Calculated properties

PBEsol gives cubic VW (Pm$\bar{3}$m) a mean coefficient of linear thermal expansion at T = 300 K of 5.775 ×10⁻⁶ K⁻¹, a Gruneisen gamma at 300 K of 1.681, a C$_p$ at 300 K of 47.10 J/(mol K) and an entropy at 298.15 K of 57.36 J/(mol K).

PBEsol gives zinc-blende indium phosphide (InP) a mean coefficient of linear thermal expansion at T = 300 K of 4.320 ×10⁻⁶ K⁻¹, a Gruneisen gamma at 300 K of 0.587, a C$_p$ at 300 K of 45.30 J/(mol K) and an entropy at 298.15 K of 64.60 J/(mol K). Experimentally, it has a linear thermal expansion coefficient of 4.75 10⁻⁶/K (288 to 923 K), a Grüneisen parameter of 0.6 (high-temperature value, thermal expansion), a heat capacity of 45.44 J/(mol K) (cubic) and a standard entropy of 59.8 J/(mol K) (298.15 K, evaluated compilation).

LDA predicts that rock-salt lead(II) sulfide (PbS) has a mean coefficient of linear thermal expansion at T = 300 K of 16.52 ×10⁻⁶ K⁻¹, a Gruneisen gamma at 300 K of 2.019, a C$_p$ at 300 K of 49.62 J/(mol K) and an entropy at 298.15 K of 86.78 J/(mol K). In the lab, it shows a linear thermal expansion coefficient of 19 10⁻⁶/K (cubic, single crystal), a Grüneisen parameter of 1.98 (polycrystal, 320 K), a heat capacity of 47.8 J/(mol K) (NaCl type, 300 K) and a standard entropy of 91.3 J/(mol K) (cubic, 298 K).

PET-OMAD-S (machine-learned potential) predicts that AlB2-type hafnium diboride (HfB2) (P6/mmm) has a mean coefficient of linear thermal expansion at T = 300 K of 4.857 ×10⁻⁶ K⁻¹, a Gruneisen gamma at 300 K of 1.146, a C$_p$ at 300 K of 50.61 J/(mol K) and an entropy at 298.15 K of 45.93 J/(mol K). Measurements on HfB2 (P6/mmm) find a linear thermal expansion coefficient of 6.3 10⁻⁶/K (300 to 1300 K), a heat capacity of 49.45 J/(mol K) (298 K) and a standard entropy of 10.2 cal/(mol K) (298 K).